Simulation summary

TaCoIr [C2/m] | r2SCAN + spin-orbit coupling | total spin magnetisation (μ₀M_spin): 0.37 T
V2Ni6Ru [C2/m] | r2SCAN + spin-orbit coupling | total spin magnetisation (μ₀M_spin): 0.20 T
V2FeAl [I4/mmm] | r2SCAN + spin-orbit coupling | total spin magnetisation (μ₀M_spin): 0.59 T
FeNi2 [Pnma] | r2SCAN + spin-orbit coupling | total spin magnetisation (μ₀M_spin): 1.58 T; vs experiment: FeNi2 (alloy, Fm-3m): saturation moment per atom = 1.444 μB (2 K, SQUID)